First-principles data

Crystal & Space group & System & Theory & Result & expt. \\
\hline
copper diphosphide (CuP2) & P21/c & - & r²SCAN & density 4.35 g/cm³; cohesive energy 3.72 eV/atom & density = 4.2 g/cm³ (CuP2 type, 298 K) \\
N4Nd3Th & Pm-3m & - & GGA-PBEsol & mean linear thermal expansion at 300 K in the full quasi-harmonic approximation by PBEsol 8.9 10⁻⁶/K; share of the other modes' expansion at 300 K that stiffening modes cancel, by PBEsol 0.0 % & - \\
germanium carbide (GeC) & P63/mmc & 2D sheet, 1 layer thick & DFT-LDA & cleavage energy 0.21 J/m2 & - \\
niobium(IV) oxychloride (NbOCl2) & P21/c & - & LAK & computed band gap in LAK 1.17 eV & - \\
germanium(II) fluoride (GeF2) & Pnma & (001) biaxial strain, ε = +1.5% & MACE-MPA-0+D3(BJ) (machine-learned potential) & volume 17.8 Å³/atom & unstrained GeF2 (P212121): volume = 16.73 Å³/atom (diffraction) \\
BiLiSe2 & P-3m1 & compare: structure & LDA against the same structure & energy in LDA above the lower structure in its try's report 24 meV per atom & - \\
KLi2P2 & I4/mmm & - & r²SCAN & volume 19.4 Å³/atom & - \\
C15 Cr2Ta & - & - & GGA-PBE & density 11.37 g/cm³; energy above competing phases -119 meV/atom; cohesive energy 5.58 eV/atom; states at Fermi level 0.97 per eV per atom & Cr2Ta (phase not stated): density = 11.23 g/cm³ (X-ray density) \\
Ba2BP2 & C2/m & - & r²SCAN & formation energy -0.91 eV/atom & - \\
AgInLa2 & Fm-3m & - & GGA-PBE & largest atomic moment 0.09 μB; magnetisation 0.04 T; size of the spin polarisation at Fermi level 19 %; lead of parallel spins over the best other order 2 meV per magnetic atom & - \\
SSeZn2 & P-4m2 & +4.5% equibiaxial strain in (001), other strain components zero & PBE+D3(BJ) & computed smallest direct gap 1.253 eV & - \\
I2KRb & Fm-3m & - & HSE & computed least direct gap 4.80 eV & - \\